{"formula": "monoclinic (H3O)2UF6", "sg": "C2/m, No. 12", "xc": "r2SCAN+rVV10", "electric field gradient V_zz at O [×10²¹ V/m²]": -13.3, "O quadrupolar asymmetry parameter η_Q": 0.01, "O NQCC (absolute value) [MHz]": 8.22, "O NQR frequency ν_NQR (highest line) [MHz]": 2.46}
{"formula": "rhombohedral Bi6PuO12", "sg": "R-3, No. 148", "case": "pH: 7", "xc": "a Pourbaix diagram (r2SCAN, with tabulated energies of ions and oxides)", "ΔG_pbx (pH 7, 1.23 V) [eV/atom]": 0.03, "fraction of non-O, non-H atoms dissolved or released as gas at pH 7 and 1.23 V [%]": 0.00, "PBR based on oxygen-containing solid products (pH 7, 1.23 V)": 1.0}
{"formula": "tetragonal AgCu(110) surface", "sg": "P4/mmm, No. 123", "case": "6.1 Å thick film", "xc": "PBEsol", "surface energy per unit area [J m⁻²]": 1.4}
{"formula": "triclinic CsTlFe2Br8", "sg": "P-1, No. 2", "xc": "HSE06", "max. abs. magnetic moment per Fe atom (within atomic spheres) [Bohr magnetons]": 3.93, "max. abs. magnetic moment per Br atom (within atomic spheres) [Bohr magnetons]": 0.14}